{"compound": "Sr₃SnAs₄", "space_group": "Pnma", "system": "As vacancy (VAs), Wyckoff 4c, x = 0.18, y = 0.25, z = 0.79, in the chemical potential limit that most favors the defect", "method": "r2SCAN+rVV10 with HSE06 band edges", "remark": "further charges may be stable", "formation energy with the Fermi level at midgap [eV]": 0.91}
{"compound": "Ca2Rh2Al", "space_group": "C2/c", "method": "r2SCAN", "elastic shear modulus [GPa]": 32.9, "modulus of elasticity [GPa]": 86.6, "Poisson's ratio (μ)": 0.32, "calculated density [g/cc]": 5.01, "modulus of hydrostatic compression [GPa]": 77.0, "elastic anisotropy (universal index)": 0.31}
{"compound": "Nb3VO8", "space_group": "Cm", "system": "(100) surface, ending in half a plane of O over O and Nb", "method": "r2SCAN", "vacuum work function [eV]": 5.4}
{"compound": "Na₄NbAlAs₄", "space_group": "I222", "method": "r2SCAN", "calculated density [g/cc]": 3.41, "signed distance to the hull of all other phases (positive above) [meV per atom]": 33, "atomization energy per atom [eV/atom]": 3.21}
{"compound": "Ba₈Pd₅Ag", "space_group": "I4̄", "method": "r2SCAN", "ρλ along the worst axis [×10⁻¹⁶ Ω m²]": 38.2}
{"compound": "Ca₂ZnGe", "space_group": "P2₁/m", "method": "r2SCAN", "main component Vzz of the EFG tensor at Zn [×10²¹ V/m²]": 11.2, "zinc electric field gradient (EFG) asymmetry parameter": 0.26, "Zn quadrupolar coupling constant CQ (absolute value) [MHz]": 33.1, "highest ν_NQR(Zn) [MHz]": 9.82, "main component Vzz of the EFG tensor at Ge [×10²¹ V/m²]": -0.85, "germanium electric field gradient (EFG) asymmetry parameter": 0.23}
{"compound": "NiAs-type niobium monosulfide(112̄0) slab", "system": "film thickness 9.8 Å", "method": "HSE06", "density of states N(E) averaged over approximately EF ± 0.2 eV [states/eV per atom]": 0.669}
{"compound": "LaSc₂Zn₃", "space_group": "P4/mmm", "method": "r2SCAN", "La 5d contribution to N(EF) in states per eV per La atom": 1.46, "La 4f contribution to N(EF) in states per eV per La atom": 0.14, "Sc 3d contribution to N(EF) in states per eV per Sc atom": 1.16, "Zn 3d contribution to N(EF) in states per eV per Zn atom": 0.018}
{"compound": "Sr5P2", "space_group": "C2/c", "method": "r2SCAN+rVV10", "calculated density [g/cc]": 3.38}
{"compound": "strontium magnesium tantalate", "space_group": "P3̄m1", "method": "r2SCAN+rVV10", "net magnetic moment μ [μB per atom]": 0.0}
{"compound": "La3PSe2", "space_group": "C2/m", "method": "r2SCAN+D4", "volume per atom [Å3/atom]": 28}
{"compound": "molybdenum trioxide", "space_group": "Cmcm", "method": "r2SCAN", "remark": "without LO-TO splitting", "highest phonon wavenumber at q = 0 (without LO–TO splitting) [cm⁻¹]": 963, "experimental value": "MoO3 (alpha, orthorhombic layered, Pnma): highest zone-centre phonon 992 cm⁻¹ (300 K, micro-Raman)"}